{"formula": "Ce1 O2 Te1 Y1", "sg": "I4mm", "xc": "DFT-r2SCAN", "DOS effective mass md* of the conduction band [m_e]": 1.4, "conduction band effective density of states Nc at 300 K [cm⁻³]": 4e+19, "energy offset of the next same-spin conduction band [eV]": 0.25, "energy separation to the opposite-spin conduction band minimum [eV]": 0.29, "mh [m_e]": 18, "density of states effective mass of holes [m_e]": 11}
{"formula": "BaVAs2O8", "sg": "P21/c", "xc": "r2SCAN+U", "DOS effective mass md* of the conduction band [m_e]": 18, "conduction band effective density of states Nc at 300 K [cm⁻³]": 1.9e+21, "energy offset of the next same-spin conduction band [eV]": 0.00, "density of states effective mass of holes [m_e]": 23, "Nv at 300 K [cm⁻³]": 2.8e+21, "separation of the two highest valence bands in the VBM spin channel [eV]": 0.00}
{"formula": "Cs2SrSnBr6", "sg": "P4/mmm", "xc": "r2SCAN+rVV10", "DOS effective mass md* of the conduction band [m_e]": 1.4, "conduction band effective density of states Nc at 300 K [cm⁻³]": 4e+19, "energy difference between the first and second conduction bands [eV]": 0.00, "mh [m_e]": 0.17, "density of states effective mass of holes [m_e]": 0.24, "Nv at 300 K [cm⁻³]": 3e+18}
{"formula": "Ga1 Mg2 N4 Ta1", "sg": "Pmn2₁", "xc": "DFT-r2SCAN", "DOS effective mass md* of the conduction band [m_e]": 2.1, "conduction band effective density of states Nc at 300 K [cm⁻³]": 7.7e+19, "energy difference between the first and second conduction bands [eV]": 0.66, "mh [m_e]": 2.0, "density of states effective mass of holes [m_e]": 3.0, "Nv at 300 K [cm⁻³]": 1.3e+20}
{"formula": "O3 V2", "sg": "P2₁/c", "xc": "r2SCAN+U", "DOS effective mass md* of the conduction band [m_e]": 13, "conduction band effective density of states Nc at 300 K [cm⁻³]": 1.2e+21, "energy offset of the next same-spin conduction band [eV]": 0.00, "mh [m_e]": 6.8, "density of states effective mass of holes [m_e]": 9.8, "Nv at 300 K [cm⁻³]": 7.7e+20}
{"formula": "Ag1 Fe1 La1 Mg1 O6", "sg": "Pc", "xc": "r2SCAN+U", "DOS effective mass md* of the conduction band [m_e]": 1.9, "conduction band effective density of states Nc at 300 K [cm⁻³]": 6.6e+19, "energy offset of the next same-spin conduction band [eV]": 0.07, "mh [m_e]": 6.4, "density of states effective mass of holes [m_e]": 5.6, "Nv at 300 K [cm⁻³]": 3.3e+20}
{"formula": "BaCa2Sb2", "sg": "P-3m1", "xc": "r2SCAN+rVV10", "DOS effective mass md* of the conduction band [m_e]": 1.3, "conduction band effective density of states Nc at 300 K [cm⁻³]": 3.9e+19, "energy difference between the first and second conduction bands [eV]": 1.05, "mh [m_e]": 0.91, "density of states effective mass of holes [m_e]": 1.2, "Nv at 300 K [cm⁻³]": 3.4e+19}
{"formula": "Br6 Cu1 Ir1 K1", "sg": "C2", "xc": "r2SCAN+rVV10", "DOS effective mass md* of the conduction band [m_e]": 5.1, "conduction band effective density of states Nc at 300 K [cm⁻³]": 2.9e+20, "energy offset of the next same-spin conduction band [eV]": 1.78, "energy separation to the opposite-spin conduction band minimum [eV]": 1.82, "mh [m_e]": 4.0, "density of states effective mass of holes [m_e]": 2.9}
{"formula": "wurtzite InSb", "sg": "P63mc", "xc": "r2SCAN+rVV10", "DOS effective mass md* of the conduction band [m_e]": 0.016, "conduction band effective density of states Nc at 300 K [cm⁻³]": 5e+16, "energy difference between the first and second conduction bands [eV]": 0.38, "mh [m_e]": 0.48, "density of states effective mass of holes [m_e]": 0.75, "Nv at 300 K [cm⁻³]": 1.6e+19, "measured": "InSb (zincblende, F-43m): hole mass 0.4 m_e (300 K)"}
{"formula": "Li2 O12 P3 V2", "sg": "P2₁/c", "xc": "r2SCAN+U", "DOS effective mass md* of the conduction band [m_e]": 10, "conduction band effective density of states Nc at 300 K [cm⁻³]": 8.4e+20, "energy offset of the next same-spin conduction band [eV]": 0.00, "energy separation to the opposite-spin conduction band minimum [eV]": 0.99, "mh [m_e]": 16, "density of states effective mass of holes [m_e]": 11}
{"formula": "Ag1 Ca1 Sb1", "sg": "Pnma", "xc": "DFT-r2SCAN", "DOS effective mass md* of the conduction band [m_e]": 1.1, "conduction band effective density of states Nc at 300 K [cm⁻³]": 2.7e+19, "energy difference between the first and second conduction bands [eV]": 0.00, "mh [m_e]": 0.16, "density of states effective mass of holes [m_e]": 0.21, "Nv at 300 K [cm⁻³]": 2.5e+18, "measured": "hole mass 0.5 m_e (polycrystal, 323 K, Seebeck and Hall data)"}
{"formula": "Cl4 Cs1 I3 Mo3", "sg": "P-31c", "xc": "r2SCAN+U+rVV10", "DOS effective mass md* of the conduction band [m_e]": 21, "conduction band effective density of states Nc at 300 K [cm⁻³]": 2.4e+21, "energy difference between the first and second conduction bands [eV]": 0.00, "mh [m_e]": 6.6, "density of states effective mass of holes [m_e]": 7.5, "Nv at 300 K [cm⁻³]": 5.1e+20}
{"formula": "Li2MnH5", "sg": "Pmn21", "xc": "DFT-r2SCAN", "DOS effective mass md* of the conduction band [m_e]": 4.5, "conduction band effective density of states Nc at 300 K [cm⁻³]": 2.4e+20, "energy offset of the next same-spin conduction band [eV]": 0.00, "mh [m_e]": 1.3, "density of states effective mass of holes [m_e]": 7.6, "Nv at 300 K [cm⁻³]": 5.3e+20}
{"formula": "ordered RuAs₀.₅P₁.₅", "sg": "Pm", "xc": "DFT-r2SCAN", "DOS effective mass md* of the conduction band [m_e]": 1.4, "conduction band effective density of states Nc at 300 K [cm⁻³]": 3.9e+19, "energy difference between the first and second conduction bands [eV]": 0.30, "mh [m_e]": 0.32, "density of states effective mass of holes [m_e]": 0.52, "Nv at 300 K [cm⁻³]": 9.4e+18}
{"formula": "C10H12N2O5", "sg": "P21", "xc": "r2SCAN+rVV10", "DOS effective mass md* of the conduction band [m_e]": 12, "conduction band effective density of states Nc at 300 K [cm⁻³]": 1.1e+21, "energy difference between the first and second conduction bands [eV]": 0.00, "mh [m_e]": 14, "density of states effective mass of holes [m_e]": 11, "Nv at 300 K [cm⁻³]": 9.5e+20}
{"formula": "Ca3 N3 Nb1", "sg": "Cmcm", "xc": "DFT-r2SCAN", "DOS effective mass md* of the conduction band [m_e]": 1.7, "conduction band effective density of states Nc at 300 K [cm⁻³]": 5.5e+19, "energy difference between the first and second conduction bands [eV]": 0.00, "mh [m_e]": 0.61, "density of states effective mass of holes [m_e]": 5.1, "Nv at 300 K [cm⁻³]": 2.9e+20}
{"formula": "Ag4 F6 Mg1", "sg": "P4/mnc", "xc": "DFT-r2SCAN", "DOS effective mass md* of the conduction band [m_e]": 0.47, "conduction band effective density of states Nc at 300 K [cm⁻³]": 8.1e+18, "energy difference between the first and second conduction bands [eV]": 2.84, "mh [m_e]": 5.4, "density of states effective mass of holes [m_e]": 7.4, "Nv at 300 K [cm⁻³]": 5e+20}
{"formula": "As1 Rb1 Sr1", "sg": "P4/nmm", "xc": "r2SCAN+rVV10", "DOS effective mass md* of the conduction band [m_e]": 0.26, "conduction band effective density of states Nc at 300 K [cm⁻³]": 3.3e+18, "energy difference between the first and second conduction bands [eV]": 1.04, "mh [m_e]": 1.2, "density of states effective mass of holes [m_e]": 1.8, "Nv at 300 K [cm⁻³]": 6.3e+19}
{"formula": "stannite-type Cu₂CdGeTe₄", "xc": "r2SCAN+rVV10", "DOS effective mass md* of the conduction band [m_e]": 0.32, "conduction band effective density of states Nc at 300 K [cm⁻³]": 4.6e+18, "energy difference between the first and second conduction bands [eV]": 1.40, "mh [m_e]": 0.48, "density of states effective mass of holes [m_e]": 1.3, "Nv at 300 K [cm⁻³]": 3.7e+19}
{"formula": "Bi2 O24 P6 V3", "sg": "P1", "xc": "r2SCAN+U", "DOS effective mass md* of the conduction band [m_e]": 10, "conduction band effective density of states Nc at 300 K [cm⁻³]": 8.3e+20, "energy offset of the next same-spin conduction band [eV]": 0.01, "energy separation to the opposite-spin conduction band minimum [eV]": 0.16, "mh [m_e]": 44, "density of states effective mass of holes [m_e]": 13}
{"formula": "Al1 Be2 F8 K1", "sg": "R-3m", "xc": "DFT-r2SCAN", "DOS effective mass md* of the conduction band [m_e]": 0.64, "conduction band effective density of states Nc at 300 K [cm⁻³]": 1.3e+19, "energy difference between the first and second conduction bands [eV]": 2.29, "mh [m_e]": 17, "density of states effective mass of holes [m_e]": 28, "Nv at 300 K [cm⁻³]": 3.8e+21}
{"formula": "Fr2 I6 Rb1 Sc1", "sg": "Fm-3m", "xc": "r2SCAN+rVV10", "DOS effective mass md* of the conduction band [m_e]": 6.5, "conduction band effective density of states Nc at 300 K [cm⁻³]": 4.2e+20, "energy difference between the first and second conduction bands [eV]": 0.00, "mh [m_e]": 1.7, "density of states effective mass of holes [m_e]": 6.5, "Nv at 300 K [cm⁻³]": 4.1e+20}
{"formula": "ordered SrI₀.₅Br₁.₅", "sg": "R-3m", "xc": "r2SCAN+rVV10", "DOS effective mass md* of the conduction band [m_e]": 0.53, "conduction band effective density of states Nc at 300 K [cm⁻³]": 9.6e+18, "energy difference between the first and second conduction bands [eV]": 0.16, "mh [m_e]": 1.2, "density of states effective mass of holes [m_e]": 1.2, "Nv at 300 K [cm⁻³]": 3.3e+19}
{"formula": "La1 O4 Pr1 Rb2", "sg": "P2/m", "xc": "DFT-r2SCAN", "DOS effective mass md* of the conduction band [m_e]": 0.94, "conduction band effective density of states Nc at 300 K [cm⁻³]": 2.3e+19, "energy difference between the first and second conduction bands [eV]": 0.05, "mh [m_e]": 1.7, "density of states effective mass of holes [m_e]": 1.8, "Nv at 300 K [cm⁻³]": 6.2e+19}